Task: estimate the r2SCAN+U+rVV10 result for orthorhombic MnKBr₃ (Pnma, no. 62).
Answer: heat capacity at constant volume (50 K) 62.0 J/(mol K), heat capacity at constant volume (100 K) 100.5 J/(mol K), heat capacity at constant volume (200 K) 117.5 J/(mol K), heat capacity at constant volume (298 K) 121.5 J/(mol K), heat capacity at constant volume (600 K) 124.0 J/(mol K) and heat capacity at constant volume (1000 K) 124.5 J/(mol K)

Q: What does r²SCAN give for orthorhombic Ga₄BaO₇ (Pmn2₁, no. 31)?
A: The heat capacity at constant volume (50 K) is 54 J/(mol K), the heat capacity at constant volume (100 K) is 112 J/(mol K), the heat capacity at constant volume (200 K) is 184 J/(mol K), the heat capacity at constant volume (298 K) is 226 J/(mol K), the heat capacity at constant volume (600 K) is 276 J/(mol K) and the heat capacity at constant volume (1000 K) is 290 J/(mol K).

Q: What does r²SCAN give for Ba2CaB6O12 (R-3)?
A: The heat capacity at constant volume (50 K) is 69 J/(mol K), the heat capacity at constant volume (100 K) is 151 J/(mol K), the heat capacity at constant volume (200 K) is 248 J/(mol K), the heat capacity at constant volume (298 K) is 315 J/(mol K), the heat capacity at constant volume (600 K) is 428 J/(mol K) and the heat capacity at constant volume (1000 K) is 481 J/(mol K).

Task: estimate the r2SCAN+rVV10 result for InSb3F18 (P-3c1).
Answer: heat capacity at constant volume (50 K) 108 J/(mol K), heat capacity at constant volume (100 K) 231 J/(mol K), heat capacity at constant volume (200 K) 372 J/(mol K), heat capacity at constant volume (298 K) 442 J/(mol K), heat capacity at constant volume (600 K) 515 J/(mol K) and heat capacity at constant volume (1000 K) 537 J/(mol K)

Q: What does r2SCAN+rVV10 give for tetragonal BeLi₂SiTe₄ (I-4, no. 82)?
A: The heat capacity at constant volume (50 K) is 64.8 J/(mol K), the heat capacity at constant volume (100 K) is 105.6 J/(mol K), the heat capacity at constant volume (200 K) is 156.0 J/(mol K), the heat capacity at constant volume (298 K) is 176.8 J/(mol K), the heat capacity at constant volume (600 K) is 193.6 J/(mol K) and the heat capacity at constant volume (1000 K) is 197.6 J/(mol K).

Task: estimate the r2SCAN+rVV10 result for monoclinic C₁₂H₁₀Li₂O₆ (C2/c, no. 15).
Answer: heat capacity at constant volume (50 K) 54 J/(mol K), heat capacity at constant volume (100 K) 120 J/(mol K), heat capacity at constant volume (200 K) 228 J/(mol K), heat capacity at constant volume (298 K) 318 J/(mol K), heat capacity at constant volume (600 K) 498 J/(mol K) and heat capacity at constant volume (1000 K) 603 J/(mol K)

Q: What does r²SCAN give for Sm2TiO5 (Pnma)?
A: The heat capacity at constant volume (50 K) is 24.0 J/(mol K), the heat capacity at constant volume (100 K) is 65.6 J/(mol K), the heat capacity at constant volume (200 K) is 125.6 J/(mol K), the heat capacity at constant volume (298 K) is 156.0 J/(mol K), the heat capacity at constant volume (600 K) is 186.4 J/(mol K) and the heat capacity at constant volume (1000 K) is 194.4 J/(mol K).

Q: What does r²SCAN give for NASICON-type Hf₂Na₄Ge₃O₁₂?
A: The heat capacity at constant volume (50 K) is 94 J/(mol K), the heat capacity at constant volume (100 K) is 212 J/(mol K), the heat capacity at constant volume (200 K) is 344 J/(mol K), the heat capacity at constant volume (298 K) is 410 J/(mol K), the heat capacity at constant volume (600 K) is 485 J/(mol K) and the heat capacity at constant volume (1000 K) is 508 J/(mol K).

Q: What does r2SCAN+U+rVV10 give for monoclinic Ni(NO₃)₂·2H₂O (P2₁/c, no. 14)?
A: The heat capacity at constant volume (50 K) is 34 J/(mol K), the heat capacity at constant volume (100 K) is 94 J/(mol K), the heat capacity at constant volume (200 K) is 164 J/(mol K), the heat capacity at constant volume (298 K) is 207 J/(mol K), the heat capacity at constant volume (600 K) is 279 J/(mol K) and the heat capacity at constant volume (1000 K) is 318 J/(mol K).

Task: estimate the r²SCAN result for orthorhombic RuAsP (Pmn2₁, no. 31).
Answer: heat capacity at constant volume (50 K) 7.8 J/(mol K), heat capacity at constant volume (100 K) 30.0 J/(mol K), heat capacity at constant volume (200 K) 55.8 J/(mol K), heat capacity at constant volume (298 K) 65.1 J/(mol K), heat capacity at constant volume (600 K) 72.3 J/(mol K) and heat capacity at constant volume (1000 K) 73.8 J/(mol K)

Q: What does r²SCAN give for orthorhombic Cs₂LiLaB₂O₆ (Pbcm, no. 57)?
A: The heat capacity at constant volume (50 K) is 66 J/(mol K), the heat capacity at constant volume (100 K) is 122 J/(mol K), the heat capacity at constant volume (200 K) is 179 J/(mol K), the heat capacity at constant volume (298 K) is 212 J/(mol K), the heat capacity at constant volume (600 K) is 263 J/(mol K) and the heat capacity at constant volume (1000 K) is 284 J/(mol K).

Q: What does r²SCAN give for orthorhombic ReCsO₄?
A: The heat capacity at constant volume (50 K) is 57.0 J/(mol K), the heat capacity at constant volume (100 K) is 77.4 J/(mol K), the heat capacity at constant volume (200 K) is 101.4 J/(mol K), the heat capacity at constant volume (298 K) is 115.2 J/(mol K), the heat capacity at constant volume (600 K) is 136.2 J/(mol K) and the heat capacity at constant volume (1000 K) is 144.0 J/(mol K).

Task: estimate the r2SCAN+U result for NiSnO3 (R3c).
Answer: heat capacity at constant volume (50 K) 9.5 J/(mol K), heat capacity at constant volume (100 K) 34.0 J/(mol K), heat capacity at constant volume (200 K) 74.0 J/(mol K), heat capacity at constant volume (298 K) 95.0 J/(mol K), heat capacity at constant volume (600 K) 115.5 J/(mol K) and heat capacity at constant volume (1000 K) 121.5 J/(mol K)

Task: estimate the r2SCAN+rVV10 result for orthorhombic Cd₄Te₃S (Pmm2, no. 25).
Answer: heat capacity at constant volume (50 K) 96.8 J/(mol K), heat capacity at constant volume (100 K) 153.6 J/(mol K), heat capacity at constant volume (200 K) 184.8 J/(mol K), heat capacity at constant volume (298 K) 192.8 J/(mol K), heat capacity at constant volume (600 K) 197.6 J/(mol K) and heat capacity at constant volume (1000 K) 199.2 J/(mol K)

Task: estimate the r2SCAN+rVV10 result for trigonal Mo₂Te₃Se (P3m1, no. 156).
Answer: heat capacity at constant volume (50 K) 42.6 J/(mol K), heat capacity at constant volume (100 K) 93.6 J/(mol K), heat capacity at constant volume (200 K) 130.8 J/(mol K), heat capacity at constant volume (298 K) 140.4 J/(mol K), heat capacity at constant volume (600 K) 147.0 J/(mol K) and heat capacity at constant volume (1000 K) 148.8 J/(mol K)

Q: What does r²SCAN give for tetragonal AgRbO (I4/mmm, no. 139)?
A: The heat capacity at constant volume (50 K) is 31.8 J/(mol K), the heat capacity at constant volume (100 K) is 48.3 J/(mol K), the heat capacity at constant volume (200 K) is 61.8 J/(mol K), the heat capacity at constant volume (298 K) is 67.5 J/(mol K), the heat capacity at constant volume (600 K) is 72.6 J/(mol K) and the heat capacity at constant volume (1000 K) is 74.1 J/(mol K).

Q: What does r²SCAN give for tetragonal Rh₂LaB₂C (I4/mmm, no. 139)?
A: The heat capacity at constant volume (50 K) is 25.8 J/(mol K), the heat capacity at constant volume (100 K) is 59.4 J/(mol K), the heat capacity at constant volume (200 K) is 98.4 J/(mol K), the heat capacity at constant volume (298 K) is 117.6 J/(mol K), the heat capacity at constant volume (600 K) is 138.0 J/(mol K) and the heat capacity at constant volume (1000 K) is 145.2 J/(mol K).

Task: estimate the r²SCAN result for monoclinic K₄P₂S₆·4H₂O (P2₁/c, no. 14).
Answer: heat capacity at constant volume (50 K) 122 J/(mol K), heat capacity at constant volume (100 K) 240 J/(mol K), heat capacity at constant volume (200 K) 353 J/(mol K), heat capacity at constant volume (298 K) 413 J/(mol K), heat capacity at constant volume (600 K) 482 J/(mol K) and heat capacity at constant volume (1000 K) 521 J/(mol K)

Q: What does r²SCAN give for α-Mo₃Bi₂O₁₂?
A: The heat capacity at constant volume (50 K) is 76 J/(mol K), the heat capacity at constant volume (100 K) is 160 J/(mol K), the heat capacity at constant volume (200 K) is 264 J/(mol K), the heat capacity at constant volume (298 K) is 320 J/(mol K), the heat capacity at constant volume (600 K) is 388 J/(mol K) and the heat capacity at constant volume (1000 K) is 410 J/(mol K).

Task: estimate the r²SCAN result for cubic Li₆GeBr₈ (Fm-3m, no. 225).
Answer: heat capacity at constant volume (50 K) 160 J/(mol K), heat capacity at constant volume (100 K) 276 J/(mol K), heat capacity at constant volume (200 K) 342 J/(mol K), heat capacity at constant volume (298 K) 358 J/(mol K), heat capacity at constant volume (600 K) 370 J/(mol K) and heat capacity at constant volume (1000 K) 372 J/(mol K)

Task: estimate the r²SCAN result for monoclinic Tb₂CuS₂O₁₂H₄ (P2₁/c, no. 14).
Answer: heat capacity at constant volume (50 K) 57 J/(mol K), heat capacity at constant volume (100 K) 136 J/(mol K), heat capacity at constant volume (200 K) 248 J/(mol K), heat capacity at constant volume (298 K) 321 J/(mol K), heat capacity at constant volume (600 K) 424 J/(mol K) and heat capacity at constant volume (1000 K) 468 J/(mol K)

Task: estimate the r2SCAN+rVV10 result for rhombohedral GaGeSe (R-3m, no. 166).
Answer: heat capacity at constant volume (50 K) 23.1 J/(mol K), heat capacity at constant volume (100 K) 46.2 J/(mol K), heat capacity at constant volume (200 K) 64.5 J/(mol K), heat capacity at constant volume (298 K) 69.9 J/(mol K), heat capacity at constant volume (600 K) 73.5 J/(mol K) and heat capacity at constant volume (1000 K) 74.4 J/(mol K)

When YN (Fm-3m) is measured, the heat capacity is 39.3 J/(mol K) (298 K).
Q: What does r²SCAN give for rock salt YN (Fm-3m, no. 225)?
A: The heat capacity at constant volume (50 K) is 5.2 J/(mol K), the heat capacity at constant volume (100 K) is 17.8 J/(mol K), the heat capacity at constant volume (200 K) is 34.4 J/(mol K), the heat capacity at constant volume (298 K) is 41.4 J/(mol K), the heat capacity at constant volume (600 K) is 47.4 J/(mol K) and the heat capacity at constant volume (1000 K) is 49.0 J/(mol K).

Task: estimate the r²SCAN result for tetragonal CdMgSi₂P₄ (I-4, no. 82).
Answer: heat capacity at constant volume (50 K) 33.6 J/(mol K), heat capacity at constant volume (100 K) 78.4 J/(mol K), heat capacity at constant volume (200 K) 140.0 J/(mol K), heat capacity at constant volume (298 K) 167.2 J/(mol K), heat capacity at constant volume (600 K) 190.4 J/(mol K) and heat capacity at constant volume (1000 K) 196.0 J/(mol K)

Q: What does r2SCAN+rVV10 give for trigonal Sr₃As₂ (P-3m1, no. 164)?
A: The heat capacity at constant volume (50 K) is 58.0 J/(mol K), the heat capacity at constant volume (100 K) is 99.0 J/(mol K), the heat capacity at constant volume (200 K) is 117.0 J/(mol K), the heat capacity at constant volume (298 K) is 121.5 J/(mol K), the heat capacity at constant volume (600 K) is 124.0 J/(mol K) and the heat capacity at constant volume (1000 K) is 124.5 J/(mol K).

As measured, YPO4 (I41/amd) has a heat capacity of 99.24 J/(mol K) (298.15 K, experimental value quoted from Gavrichev et al. 2010).
Task: estimate the r²SCAN result for monazite-type YPO₄.
Answer: heat capacity at constant volume (50 K) 12.6 J/(mol K), heat capacity at constant volume (100 K) 40.2 J/(mol K), heat capacity at constant volume (200 K) 76.8 J/(mol K), heat capacity at constant volume (298 K) 99.0 J/(mol K), heat capacity at constant volume (600 K) 129.6 J/(mol K) and heat capacity at constant volume (1000 K) 141.6 J/(mol K)

Task: estimate the r²SCAN result for SiPN3 (Cc).
Answer: heat capacity at constant volume (50 K) 2.5 J/(mol K), heat capacity at constant volume (100 K) 15.0 J/(mol K), heat capacity at constant volume (200 K) 44.0 J/(mol K), heat capacity at constant volume (298 K) 66.0 J/(mol K), heat capacity at constant volume (600 K) 101.0 J/(mol K) and heat capacity at constant volume (1000 K) 114.5 J/(mol K)

Task: estimate the r²SCAN result for triclinic Y₃BO₃S₃ (P-1, no. 2).
Answer: heat capacity at constant volume (50 K) 35 J/(mol K), heat capacity at constant volume (100 K) 100 J/(mol K), heat capacity at constant volume (200 K) 167 J/(mol K), heat capacity at constant volume (298 K) 195 J/(mol K), heat capacity at constant volume (600 K) 229 J/(mol K) and heat capacity at constant volume (1000 K) 241 J/(mol K)

Task: estimate the r²SCAN result for rhombohedral GaAuS₂ (R-3m, no. 166).
Answer: heat capacity at constant volume (50 K) 30.8 J/(mol K), heat capacity at constant volume (100 K) 55.2 J/(mol K), heat capacity at constant volume (200 K) 81.2 J/(mol K), heat capacity at constant volume (298 K) 90.0 J/(mol K), heat capacity at constant volume (600 K) 97.2 J/(mol K) and heat capacity at constant volume (1000 K) 98.8 J/(mol K)

Q: What does r²SCAN give for orthorhombic SnCrAgS₄ (Imma, no. 74)?
A: The heat capacity at constant volume (50 K) is 39.2 J/(mol K), the heat capacity at constant volume (100 K) is 88.2 J/(mol K), the heat capacity at constant volume (200 K) is 140.7 J/(mol K), the heat capacity at constant volume (298 K) is 157.5 J/(mol K), the heat capacity at constant volume (600 K) is 170.1 J/(mol K) and the heat capacity at constant volume (1000 K) is 172.9 J/(mol K).

Task: estimate the r2SCAN+rVV10 result for orthorhombic AgGdBaS₃ (Cmcm, no. 63).
Answer: heat capacity at constant volume (50 K) 53.4 J/(mol K), heat capacity at constant volume (100 K) 98.4 J/(mol K), heat capacity at constant volume (200 K) 132.0 J/(mol K), heat capacity at constant volume (298 K) 141.0 J/(mol K), heat capacity at constant volume (600 K) 147.6 J/(mol K) and heat capacity at constant volume (1000 K) 148.8 J/(mol K)

Q: What does r²SCAN give for hexagonal Ir₂YBa₃O₉ (P6₃/mmc, no. 194)?
A: The heat capacity at constant volume (50 K) is 78 J/(mol K), the heat capacity at constant volume (100 K) is 160 J/(mol K), the heat capacity at constant volume (200 K) is 260 J/(mol K), the heat capacity at constant volume (298 K) is 308 J/(mol K), the heat capacity at constant volume (600 K) is 354 J/(mol K) and the heat capacity at constant volume (1000 K) is 366 J/(mol K).